Calculated properties

1. HfPdCoGa [F-43m]: HSE06 elastic stiffness c44 95.63 GPa, largest local spin magnetic moment μ_spin 1.867 μ_B, Poisson's ratio (Voigt–Reuss–Hill average) 0.323, aggregate compressional wave velocity V_P 4.639 km/s, polycrystalline shear wave velocity 2.373 km/s, elastic Debye temperature θ_D 317.9 K
2. C26H32N6NiO8 [P-1]: r²SCAN+rVV10 V_zz at the Ni nucleus 5.83 ×10²¹ V/m², quadrupole asymmetry parameter for nickel 0.69, size of the Ni NMR quadrupolar coupling C_Q 22.8 MHz, highest zero-field quadrupole resonance frequency of the Ni nuclei 12.3 MHz
3. Ca2Cu3Zn4Al [P-4m2]: r2SCAN Ca 3d partial density of states at the Fermi level per eV per Ca atom 0.61, Cu 3d partial density of states at the Fermi level per eV per Cu atom 0.084, Zn 3d partial density of states at the Fermi level per eV per Zn atom 0.010, Al 3p partial density of states at the Fermi level per eV per Al atom 0.69
4. In2Ti2O7 [C2/m], -2% biaxial strain in the (001) plane: CAM-B3LYP+SOC calculated E_g^dir 8.055 eV, strain-induced change in total energy 8.081 meV atom⁻¹, avg. in-plane stress (+ = tension) -4.816 GPa
5. MoW6 [C2/m], P = 3 GPa: GFN1-xTB (tight binding) cell volume per atom 17 Å3/atom
6. Ba2SrCaSb2O [Immm]: r²SCAN + SOC (remark: The undoped crystal's own electrons and holes change the coefficient by 10 μV/K or more up to 10¹⁹ per cm³ at 900 K, and the second set's often at heavier doping and lower temperature too. Those values hang on the gap, and on giving electrons and holes the same relaxation time. r2SCAN usually makes a gap too narrow. HSE06 gives these bands a gap of 0.76 eV) σ/τ (undoped, 300 K) 2.5e-05 ×10¹⁸ per Ω m s, σ/τ (undoped, 600 K) 0.015 ×10¹⁸ per Ω m s, σ/τ (undoped, 900 K) 0.16 ×10¹⁸ per Ω m s
7. AlInAs2(100) [P-4m2] [zincblende (110)]/AlInP2(112) [P-4m2] [zincblende (110)] interface, lattice match 4: HSE06 (remark: not checked against measurements) VBO (AlInAs2 − AlInP2) 0.56 eV, CBO (AlInAs2 − AlInP2) -0.21 eV
8. LiY4S5 [I4/m]: r2SCAN density of states at the Fermi level 0.29 per eV per atom
9. CuGaTeSe [Cc], copper-on-gallium antisite (Cu_Ga), in the growth environment that most promotes this defect: r²SCAN+rVV10 with HSE06 band edges formation energy with the Fermi level at midgap 0.25 eV
10. Rh2O3(100) [Pbcn]/Ba3GeO(010) [Pnma]: r²SCAN+rVV10 work of interfacial separation 2.34 J/m^2, smallest cross-interface atomic separation 2.08 Å
11. CdBeTe2 [P-4m2]: r²SCAN+rVV10 and r²SCAN wavenumber of the most intense infrared band 375 cm⁻¹, IR intensity of the most intense mode 831 km/mol, total infrared absorption intensity 1212 km/mol, highest polar LO phonon frequency 459 cm⁻¹
12. BaLaScO4 [I4mm]: r2SCAN mean Ba Bader volume 22.7 Å3, mean La Bader volume 19.5 Å3, mean Sc Bader volume 8.0 Å3, mean O Bader volume 14.3 Å3
13. Ba2Bi2O2S3(010) surface [C2/m], S (out of Ba2Bi2O2S3) termination above Ba2Bi2O2S2 (out of Ba2Bi2O2S3) and Ba2Bi2O2S3, from the bulk band edges: HSE06 surface ionization potential (IP) 5.1 eV
14. SbF3 [Ama2]: PBEsol+D3(BJ) cell volume per atom 15 Å3/atom [measured: volume = 16.76 Å³/atom (diffraction)]
15. ScP3O9 [Cc]: r2SCAN Kurtz–Perry effective second-harmonic generation coefficient d_KP 0.57 pm/V, maximum second-order NLO coefficient d for co-polarized fundamental and SH waves 0.92 pm/V, Miller δ 0.134 pm/V
16. CdI2-type TiCl2 [P-3m1]: revPBE local spin moment on Ti 1.32 μ_B
17. K2SrSiO4 [I-42m]: PBEsol lowest Γ-point phonon frequency excluding acoustic modes (imaginary reported as negative) 13.28 cm⁻¹, mean high-frequency relative permittivity 2.889, long-wavelength refractive index n_∞ averaged over polarisation directions 1.700, linear birefringence (e-ray index minus o-ray index) 0.059
18. monoclinic Cu$_2$SiTe$_3$ [No. 9], terbium substituting for copper, 4a position (0, 0.09, 0), optimal growth conditions for forming this defect: r²SCAN+rVV10 with HSE06 band edges (remark: further charges may be stable) formation energy in the +2 charge state with the Fermi level at the valence band maximum 2.17 eV, formation energy in the +1 charge state with the Fermi level at the valence band maximum 2.48 eV, formation energy in the 0 charge state with the Fermi level at the valence band maximum 2.69 eV
19. TlGaSe2 [I4/mcm], hole carriers: r²SCAN + SOC (remark: The undoped crystal's own electrons and holes change the coefficient by 10 μV/K or more up to 10¹⁸ per cm³ at 600 K and up to 10¹⁹ at 900 K, and the second set's often at heavier doping and lower temperature too. Those values hang on the gap, and on giving electrons and holes the same relaxation time. r2SCAN usually makes a gap too narrow. HSE06 gives these bands a gap of 0.73 eV) maximum power factor per unit relaxation time (PF/τ) at 300 K 6.3 ×10¹⁰ W/(m K² s), maximum power factor per unit relaxation time (PF/τ) at 600 K 14 ×10¹⁰ W/(m K² s), maximum power factor per unit relaxation time (PF/τ) at 900 K 22 ×10¹⁰ W/(m K² s)
20. PbB4O7 [Pmn21]: r2SCAN E_above_hull 0.0 meV atom⁻¹, cohesive energy 6.38 eV atom⁻¹, crystal density 5.85 g/cm^3, energy of formation including the spin-orbit interaction -2.394 eV atom⁻¹ [measured: density = 5.85 g/cm³, formation enthalpy = -2858 kJ/mol, or -2.468 eV/atom (298 K)]
21. Pd3Pt12Cu [P4/mmm]: r2SCAN number of electrons in occupied 4d states per Pd atom 9.2, DOS-weighted average of E − E_F over occupied Pd 4d states -2.84 eV, number of electrons in occupied 5d states per Pt atom 8.9, DOS-weighted average of E − E_F over occupied Pt 5d states -3.33 eV, number of electrons in occupied 3d states per Cu atom 9.7, DOS-weighted average of E − E_F over occupied Cu 3d states -2.17 eV
22. single-layer Sb2Te3 in contact with Co(0001): r²SCAN+rVV10 with HSE06 band edges (remark: this method failed a lab check: a barrier's change between two contacts, against spectra) barrier height Φ_Bn -0.350 eV, barrier height Φ_Bp 1.08 eV
23. CeHf7O16 [P1]: r2SCAN bulk elastic modulus 212 GPa
24. Sr5Co2N4 [P4/ncc]: r2SCAN mean Co spin magnetic moment including the spin polarization it induces 2 μ_B